At the r2SCAN+rVV10 level, Li3Mn2BeP3 [Cm] shows a volume of 15.6 Å³/atom. At the PBE0 level, orthorhombic Li3CrF6 shows a volume of 10.1 Å³/atom. According to GFN1-xTB (tight binding), rock-salt lead selenide [Fm-3m] (biaxially strained by -1.6% in the (001) plane) has a volume of 25.2 Å³/atom. Measurements on unstrained PbSe (Fm-3m) find a volume of 28.45 Å³/atom (120 K, diffraction). According to CHGNet 0.3.0 (machine-learned potential), lithium borocarbide (LiBC) [P6_3/mmc] (under uniaxial strain of +1% in the [1-100] direction) has a volume of 7.8 Å³/atom.